- platinum telluride (PtTe) (R-3m, rhombohedral), spin-orbit: if heavy: Eliashberg theory (on r2SCAN's linear response, with PBEsol's spin-orbit correction) superconducting Tc within the isotropic approximation to Eliashberg theory 0.2 K, anisotropic Migdal–Eliashberg critical temperature Tc (r²SCAN, SOC-corrected where applicable) 0.3 K, electron-phonon coupling constant 0.42, ω_log (r2SCAN, with any SOC correction) 9.5 meV, Sommerfeld coefficient γ (r2SCAN, SOC-corrected where applicable) 3.03 mJ/(mol K²), clean-limit λL (r2SCAN, SOC-corrected where applicable) 43 nm; vs experimental value: superconducting temperature 0.57 K (by resistivity, susceptibility and heat capacity, on single crystals), Sommerfeld coefficient 3 mJ/(mol K²) (from 0.63 to 2.3 K, from the heat capacity, on a single crystal)
- calcium iridium silicide (CaIrSi3) (I4mm, tetragonal), spin-orbit: if heavy: Eliashberg theory (on r2SCAN's linear response, with PBEsol's spin-orbit correction) superconducting Tc within the isotropic approximation to Eliashberg theory 3.6 K, anisotropic Migdal–Eliashberg critical temperature Tc (r²SCAN, SOC-corrected where applicable) 4.0 K, electron-phonon coupling constant 0.62, ω_log (r2SCAN, with any SOC correction) 20.0 meV, Sommerfeld coefficient γ (r2SCAN, SOC-corrected where applicable) 7.14 mJ/(mol K²), clean-limit λL (r2SCAN, SOC-corrected where applicable) 58 nm; vs experimental value: superconducting temperature 3.6 K (from the specific heat's onset, on a multiphase polycrystal), electron–phonon coupling constant 0.56 (noncentrosymmetric tetragonal, CeIrSi3 structure type, single crystal, by McMillan's formula, specific heat with McMillan inversion), Sommerfeld coefficient 6.6 mJ/(mol K²) (from 0.35 to 5 K, by heat capacity, on single crystals)